Simulation summary

Task: estimate the r²SCAN+U+rVV10 result for FeBrCl2 (Imma).
Answer: mean atomic volume 26 Å^3/atom

Q: What does r²SCAN+rVV10 give for ZrCl4 (P2/c)?
A: The mean atomic volume is 27 Å^3/atom.
When it is measured, the volume is 27.82 Å³/atom (diffraction).

Task: estimate the DFT (PBEsol) result for Ba4PtPd (C2/m).
Answer: mean atomic volume 43 Å^3/atom

Task: estimate the DFT (PBEsol) result for Ge3Si3C4 (R3m).
Answer: mean atomic volume 13 Å^3/atom